Simulation summary

As measured, KAgCdS2 (alloy, P-3m1) has a band gap of 1.92 eV (diffuse reflectance). r²SCAN+rVV10 predicts that KAgCdS2 [P2/c] has a calculated band-gap energy of 2.35 eV.
HSE gives calcium dicarbide [P4_2/mnm] a calculated band-gap energy of 3.23 eV.